DFT results

We ran r2SCAN meta-GGA on Mn2AlC (P63/mmc) and found that its permittivity at 633 nm (ε1) is 12 and its permittivity at 633 nm (ε2) is 23.

We ran HSE06 hybrid DFT on GeSb4SiO7(BO3)2 (P1) and found that its calculated band gap is 5.10 eV.

We ran SevenNet-0 (machine-learned potential) on CoTi$_2$Si$_2$ (P4/mbm) and found that its elastic constant C44 is 79.25 GPa, its Poisson's ratio (Hill average) is 0.321, its longitudinal speed of sound in a polycrystal is 6.998 km/s, its transverse speed of sound in a polycrystal is 3.590 km/s and its elastic Debye temperature is 500.9 K.

Experiment gives unstrained CoPtO2 (delafossite 3R, R-3m) a band gap of 0 eV (metallic, no gap). When CoPtO$_2$ (R$\bar{3}$m) (-3% uniaxial strain along [1-100], other dimensions held) is calculated with GGA-PBEsol, the calculated band gap is 0.00 eV.

We ran PET-OMAD-S (machine-learned potential) on BaCaAuSb (F-43m) and found that its lowest optical phonon at the zone centre (negative if imaginary) is 40.07 cm⁻¹.

We ran r²SCAN+SOC on ordered LaRuGe$_{0.5}$Si$_{0.5}$ (P4mm) (at 8 GPa) and found that its density of states within about 0.2 eV of the Fermi level is 0.728 states/eV per atom.

We ran r²SCAN+rVV10 with HSE06 band edges on 1L-MoS$_2$ contacted by HfTe$_2$ (remark: this method failed a lab check: a barrier's change between two contacts, against spectra) and found that its electron barrier is 0.696 eV and its hole barrier is 1.38 eV.

We ran r²SCAN with HSE06 band edges on germanium replacing boron (GeB) in kotoite (magnesium orthoborate) (in the growth that favours it most) and found that its formation energy with Fermi level at valence band top (charge 0) is 3.53 eV and its formation energy with Fermi level at valence band top (charge -1) is 8.04 eV.